Computed values

We ran TPSSh on SnSc4Te7 (P-3m1) and found that its calculated band gap E_g is 0.7 eV.
We ran r²SCAN on Fe2CuGa (P4/mmm) and found that its calculated band gap E_g is 0.0 eV.
When Hg2SO4 (P2/c) is calculated with GW (G0W0 from r2SCAN), the calculated band gap E_g is 4.0 eV.
When SrAu2Zn (Pnma) is calculated with r²SCAN, the calculated band gap E_g is 0.0 eV.
When copper dioxide (Pa-3) is calculated with r2SCAN+U, the calculated band gap E_g is 0.6 eV.
We ran HSE06 on Fe2I5Br (P1) and found that its calculated band gap E_g is 1.9 eV.
We ran HSE06 on NiRuGe (Cm) and found that its calculated band gap E_g is 0.0 eV.
We ran HSE06 on Rb2PoTe3O12 (R-3m) and found that its calculated band gap E_g is 3.1 eV.
We ran HSE06 on MgTaCo2 (Fm-3m) (with the lattice vectors of MgTaIr2) and found that its calculated band gap E_g is 0.0 eV.
We ran HSE06 on CaLa2HfO6 (P21/c) and found that its calculated band gap E_g is 6.4 eV.
When Cs3LiCo2Br8 (P-3m1) is calculated with HSE06, the calculated band gap E_g is 4.1 eV.
In experiments on RbPb2Br5 (I4/mcm), the optical gap is 3.51 eV (tetragonal layered, powder, optical absorption spectroscopy). We ran vdW-DF2 on RbPb2Br5 (I4/mcm) and found that its calculated band gap E_g is 2.8 eV.
When TaMnPd14 (P4/mmm) is calculated with r²SCAN, the calculated band gap E_g is 0.0 eV.
When Ti4SiC3 (Pm-3m) is calculated with HSE06, the calculated band gap E_g is 0.0 eV.
We ran r²SCAN on Ag7Cu2 (C2/m) and found that its calculated band gap E_g is 0.0 eV.
We ran PBEsol on BaAlTe2F (P4/mmm) and found that its calculated band gap E_g is 0.0 eV.
When SrAs2Se3S (P1) (P1 ordering, 36% unlike pairs) is calculated with MN15, the calculated band gap E_g is 3.2 eV.
We ran GAM on InAl4P4Sb (R3m) (+1.5% uniaxial strain parallel to [11-20]) and found that its calculated band gap E_g is 0.5 eV.
We ran MS2 on Ba4AsTe3 (Pm-3m) and found that its calculated band gap E_g is 0.0 eV.
We ran r²SCAN on ZrCoZnAl (F-43m) and found that its calculated band gap E_g is 0.0 eV.
We ran PBEsol on CuAl5 (P-3m1) and found that its calculated band gap E_g is 0.0 eV.
When PbCuOsO5 (C2/c) is calculated with HSE06, the calculated band gap E_g is 0.0 eV.
When (N2H5)2(C2N8) (P-1) is calculated with HSE06, the calculated band gap E_g is 5.5 eV.
We ran PBEsol on V5MoNi2 (P-4m2) and found that its calculated band gap E_g is 0.0 eV.
When NaSrOsTcO6 (R3) is calculated with HSE06, the calculated band gap E_g is 2.0 eV.
We ran r²SCAN on Sr2PdLiAs2 (Pmmn) and found that its calculated band gap E_g is 0.0 eV.
Experiment gives unstrained CoFe (phase not stated) a band gap of 0 eV (metallic, no gap). We ran HSE06 on B2 CoFe (-1.2% (110) biaxial strain) and found that its calculated band gap E_g is 0.0 eV.
We ran HSE06 on BePO2N (Cm) and found that its calculated band gap E_g is 7.2 eV.
When Ca7ZnZr12O32 (Cm) is calculated with HSE06, the calculated band gap E_g is 5.2 eV.
We ran r²SCAN on Hf5N2 (C2/c) and found that its calculated band gap E_g is 0.0 eV.
When AgSnF6 (P-1) is calculated with HSE06, the calculated band gap E_g is 2.9 eV.
When PtP2S6 (R3) is calculated with HSE06, the calculated band gap E_g is 2.1 eV.